* tetragonal Li$_3$UO$_4$ [I4/mmm]: r2SCAN+U magnetic moment 0.0 μB/atom
* monoclinic RbAgPuTeSe$_2$ [P2$_1$/m]: r2SCAN+rVV10 magnetic moment 0.7 μB/atom
* BaCr2S4 [Pmmn]: DFT-r2SCAN magnetic moment 0.0 μB/atom
* triclinic C$_{20}$H$_{20}$CuN$_{10}$O$_8$ [P$\bar{1}$]: r2SCAN+rVV10 magnetic moment 0.0 μB/atom
* cubic Co$_2$IrSi [F$\bar{4}$3m]: DFT-r2SCAN magnetic moment 0.8 μB/atom
* tetragonal ZnHfN [I4/mmm]: DFT-r2SCAN magnetic moment 0.0 μB/atom
* trigonal Cs$_8$MnSn$_8$I$_7$O$_{48}$ [P312]: r2SCANh (remark: the magnetic order is undecided) magnetic moment 0.0 μB/atom
* Rb4U3NpO12 [Im-3m]: r2SCAN+U magnetic moment 0.0 μB/atom
* L12 FePd3 [Pm-3m]: DFT (LDA) magnetic moment 1.0 μB/atom [measured: saturation moment per atom = 1.09 μB (experimental moment per formula unit)]
* monoclinic Rb$_2$CrV$_4$O$_{13}$ [C2]: PBE+U magnetic moment 0.1 μB/atom
* Ba2Rh3O9 [I23]: DFT-r2SCAN magnetic moment 0.4 μB/atom
* Co4CuGa5 [P4/mmm]: DFT-r2SCAN magnetic moment 0.0 μB/atom
* hexagonal Y$_3$CoGaS$_7$ [P6$_3$], alternating spin-up and spin-down (0001) planes: DFT-PBEsol magnetic moment 0.1 μB/atom
* trigonal Rb$_2$Pu(PO$_4$)$_2$ [P$\bar{3}$]: DFT-r2SCAN magnetic moment 0.3 μB/atom
* VCrCoGa [F-43m]: DFT-r2SCAN magnetic moment 0.2 μB/atom
* Ca5La [P-6m2]: DFT-r2SCAN magnetic moment 0.0 μB/atom
* cubic V$_3$Ag [Pm$\bar{3}$n]: DFT-r2SCAN magnetic moment 0.5 μB/atom
* cubic CoPt$_3$ [Pm$\bar{3}$m]: DFT (LDA) magnetic moment 0.7 μB/atom [measured: saturation moment per atom = 0.61 μB]
* YbB6 [Pm-3m]: PBE0 magnetic moment 0.0 μB/atom
* Ca3Zn2O5 [Cmc21]: DFT-r2SCAN magnetic moment 0.0 μB/atom
* FeNi4 [Immm], +3% biaxial strain in the (100) plane, other dimensions held: DFT-r2SCAN magnetic moment 1.2 μB/atom [measured: unstrained Ni0.8Fe0.2 (alloy, Fm-3m): saturation moment per atom = 1 μB]
* Hf3Co4As4 [Pm]: DFT-r2SCAN magnetic moment 0.3 μB/atom
* Be1 Cu4 Dy1 [P-6m2]: DFT-r2SCAN (remark: 4f moments left out) magnetic moment 0.0 μB/atom
* MgTaSbO6 [P321]: r2SCAN+rVV10 magnetic moment 0.0 μB/atom